Computed values

Task: estimate the DFT (PBEsol) result for tetragonal EuAg₂GaGe (space group I4mm).
Answer: theoretical density 8.468 g cm⁻³, mean nearest-neighbour distance 2.666 Å, unit cell dimension a 4.335 Å, cell parameter along the c axis 10.64 Å and ⟨dNN⟩ (Eu site, 16-fold coordination) 3.365 Å

Task: estimate the DFT (r2SCAN) result for hexagonal Ti₂Ta₃W₂N₈ (space group P6₃/mmc) (remark: the magnetic order is undecided).
Answer: largest site-resolved magnetic moment 0.40 Bohr magnetons, saturation magnetic polarisation Js 0.00 T, absolute value of the spin polarization at EF 0.00 % and energy change from FM to the most stable non-FM ordering 0.0 meV per magnetic atom

Task: estimate the GAM result for orthorhombic BaRaSe₂ (space group Pmmn) ((2,2) superlattice).
Answer: formation energy per atom -1.70 eV/atom

Q: What does r2SCAN+U+rVV10 give for monoclinic PbMgMn₂Cl₈ (space group P2/m)?
A: The electron DOS mass mde is 3.8 m0, the Nc at 300 K is 1.9e+20 per cm³, the energy offset of the next same-spin conduction band is 0.09 eV, the mh* is 1.1 m0, the mdh* is 2.5 m0 and the effective density of states in the valence band at 300 K is 1e+20 per cm³.

Q: What does PET-OMat-S (machine-learned potential) give for orthorhombic W₅MoAlNi (space group Pmm2)?
A: The polycrystalline shear modulus in the Voigt-Reuss-Hill approximation is 105.6 GPa, the Hill Young's modulus EH is 276.4 GPa, the maximum zone-centre vibrational frequency of the computational cell is 347.0 cm^-1, the E_mix (ref. W₅MoAl₂ and W₅MoNi₂, both P4̄m2) is -7.272 meV atom⁻¹, the Voigt-Reuss-Hill Poisson ratio ν_VRH is 0.308 and the longitudinal wave velocity of the polycrystalline aggregate is 5.048 km/s.

Task: estimate the DFT (r2SCAN) result for Ti4Ru5Ga (space group P4/mmm).
Answer: calculated E_gap 0.00 eV

Task: estimate the DFT (r2SCAN) result for trigonal CaAl₁₂Si₄O₂₇ (space group P3̄) (at 600 kelvin).
Answer: single-grain lattice thermal conductivity κl (a axis, 100 nm grain) 4.5 W/m·K, b-axis lattice thermal conductivity of a single 100 nm grain 4.5 W/m·K and single-grain lattice thermal conductivity κl (c axis, 100 nm grain) 4.2 W/m·K

Task: estimate the r2SCAN+rVV10 result for orthorhombic ordered K₀.₅Li₀.₅AgCl₂ (space group I222).
Answer: formation energy per atom -1.42 eV/atom

Q: What does r2SCAN+rVV10 give for monoclinic C₈H₆ClN₂S₂ (space group P2₁)?
A: The formation energy relative to the convex hull is 313 meV atom⁻¹, the E_coh is 4.85 eV/atom and the theoretical density is 1.73 g cm⁻³.

Task: estimate the AK13 result for polar orthorhombic hafnium oxide (space group Pca2₁) (+1.12% [010]/[001] shear strain).
Answer: calculated E_gap 5.23 eV
As measured, unstrained HfO2 (amorphous) has a band gap of 5.7 eV (electron energy loss spectroscopy).

Q: What does r2SCAN + spin-orbit coupling give for orthorhombic Th₂B₂C₃ (space group Pnnm) (remark: The undoped crystal's own electrons and holes change the coefficient by 10 μV/K or more up to 10²¹ per cm³ at 300 K, up to 10²¹ at 600 K and up to 10²¹ at 900 K, and the second set's often at heavier doping and lower temperature too. Those values, of which some even have their sign reversed, hang on the overlap, and on giving electrons and holes the same relaxation time. r2SCAN can close a real gap. HSE06 gives these bands no gap)?
A: The thermoelectric power of the undoped crystal at 300 K with density-of-states scattering is -16 μV K⁻¹, the thermoelectric power of the undoped crystal at 600 K with density-of-states scattering is -28 μV K⁻¹ and the thermoelectric power of the undoped crystal at 900 K with density-of-states scattering is -34 μV K⁻¹.

Task: estimate the r2SCAN with HSE06 band edges result for Nb vacancy in Li2TaNbO6 (space group R3) (remark: further charges may be stable).
Answer: no. of unpaired electrons for defect charge +3 2, no. of unpaired electrons for defect charge 0 1 and no. of unpaired electrons for defect charge -5 0.00

Task: estimate the DFT (r2SCAN) result for trigonal K₃YTa₂O₈ (space group P3̄m1).
Answer: electron DOS mass mde 0.54 m0, Nc at 300 K 1e+19 per cm³, energy of the next conduction band above the lowest one 0.22 eV, mh* 4.4 m0, mdh* 9.4 m0 and effective density of states in the valence band at 300 K 7.2e+20 per cm³

Q: What does DFT (r2SCAN) give for orthorhombic YZrCu₄ (space group Pmmm)?
A: The imaginary part of the dielectric constant due to interband transitions at 3 eV is 10 and the imaginary part of the dielectric constant due to interband transitions at 5 eV is 5.4.

Task: estimate the DFT (r2SCAN) result for Sr3Au9Sn2 (space group Immm).
Answer: mean imaginary dielectric constant ε₂ due to interband transitions at wavelengths of 800 to 2500 nm 47

Q: What does hybrid DFT (HSE06) give for rhombohedral Ga₄C₃ (space group R3̄m) (-1.6% biaxial strain parallel to (0001)) (remark: without LO-TO splitting)?
A: The highest Γ-point phonon frequency is 697 cm^-1.

Task: estimate the PET-OMAD-S (machine-learned potential) result for TaNb2W2Mo (space group Amm2) (remark: without LO-TO splitting).
Answer: highest Γ-point phonon frequency 253 cm^-1

Q: What does DFT (r2SCAN) give for monoclinic ZrTi₂Ni₄As₄ (space group Pm)?
A: The density of electronic states at εF is 0.23 per eV per atom.

Q: What does DFT (r2SCAN) give for orthorhombic Ni₃Te₂ (space group Ibam)?
A: The Te-site Vzz is -6.72 ×10²¹ V/m² and the EFG asymmetry parameter η at the Te site is 0.70.

Task: estimate the r2SCAN+rVV10 with HSE06 band edges result for the point defect Sr_Ag in tetragonal K₅AgO₂S (space group P4/mmm) (in the growth environment that most promotes this defect).
Answer: formation energy (EF = Eg/2) 1.56 eV

Task: estimate the r2SCAN+rVV10 result for monoclinic Na₃LuAt₆ (space group C2).
Answer: calculated minimum direct band gap 3.35 eV, calculated Eg^SOC 2.45 eV and calculated lowest direct energy gap with spin–orbit effects 2.45 eV

Task: estimate the DFT (r2SCAN) result for rhombohedral Nb₃P₆TeO₂₄ (space group R3).
Answer: number of electrons in occupied 5p states per Te atom 1.5, Te 5p-band center vs. VBM (occupied states) -9.07 eV, number of electrons in occupied 2p states per O atom 4.9 and O 2p-band center vs. VBM (occupied states) -6.17 eV

Q: What does DFT (r2SCAN) give for orthorhombic NiAl₆ (space group Cmcm)?
A: The shortest Ni–Al distance is 2.43 Å.

Task: estimate the r2SCAN+rVV10 result for WSe₂(0001) deposited on AlP(110).
Answer: work of separation per unit area 0.254 J m-2, smallest cross-interface atomic separation 3.38 Å and interfacial dipole shift -0.0754 eV

Task: estimate the DFT (r2SCAN) result for orthorhombic perovskite HoGaO₃.
Answer: κph,a (300 K, r2SCAN BTE) 6.68 W/m·K, phonon thermal conductivity along b at 300 K from r²SCAN Boltzmann transport calculations 7.04 W/m·K, κL along c at 300 K (r2SCAN-BTE) 7.22 W/m·K, MFP below which phonons contribute 50% of κ_lat at 300 K (r²SCAN, BTE) 52.9 nm, mean κ_lat at 300 K with no phonon–isotope scattering (r2SCAN phonon BTE) 7.01 W/m·K and 4ph scattering rate Γ_4ph normalised by the total rate for heat-carrying modes at 300 K (BTE with r2SCAN force constants) 7.1 %

Task: estimate the DFT (r2SCAN) result for YVO4 (space group I41/amd) (temperature: 300).
Answer: r2SCAN Boltzmann-transport lattice thermal conductivity κl along the best-conducting direction at 300 K 11.56 W/m·K, mean κ_lat at 300 K with no phonon–isotope scattering (r2SCAN phonon BTE) 9.28 W/m·K, 4ph scattering rate Γ_4ph normalised by the total rate for heat-carrying modes at 300 K (BTE with r2SCAN force constants) 7.6 %, MFP below which phonons contribute 50% of κ_lat at 300 K (r²SCAN, BTE) 25.0 nm, κph,a (300 K, r2SCAN BTE) 8.13 W/m·K and phonon thermal conductivity along b at 300 K from r²SCAN Boltzmann transport calculations 8.13 W/m·K
In the lab, it shows a thermal conductivity of 8.9 W/(m K) (in the basal plane, 295 K, quasi-one-dimensional flash method).

Task: estimate the DFT (r2SCAN) result for tetragonal Y₂Cu₄AuGa₃ (space group P4̄m2).
Answer: calculated E_gap 0.00 eV

Q: What does DFT (LDA) give for orthorhombic Zr₃VCN (space group Imm2) (remark: doubtful: it includes the strain energy of another functional's geometry)?
A: The formation energy per atom is -0.93 eV/atom.

Q: What does HSE06 + spin-orbit coupling give for an InAsP (P content 56.25%)/AlGaSb (Al content 68.75%) heterostructure, pseudomorphic on GaSb(001)?
A: The ΔEc (second layer relative to the first layer) is 1.139 eV, the ΔEv (first layer relative to the second layer) is -0.448 eV, the calculated band gap Eg of the first layer is 0.645 eV and the calculated band gap Eg of the second layer is 1.335 eV.

Q: What does r2SCAN+U give for Y3MoO6 (space group R-3) (at 300 K)?
A: The Λ_median of heat-carrying phonons is 110 nm, the median velocity of the phonons responsible for heat conduction is 3.2 km/s and the median τph (heat carriers) is 30 ps.

Task: estimate the DFT (r2SCAN) result for monoclinic Na₂MgHfSe₄ (space group P2/m).
Answer: number of electrons in occupied 5d states per Hf atom 2.6, number of electrons in occupied 4p states per Se atom 5.0 and Se 4p-band center vs. VBM (occupied states) -2.09 eV

Task: estimate the r2SCAN+rVV10 result for orthorhombic CoTiTe₂ (space group Cmce).
Answer: number of electrons in occupied 5p states per Te atom 4.3 and occupied Te 5p band center relative to the Fermi level -3.52 eV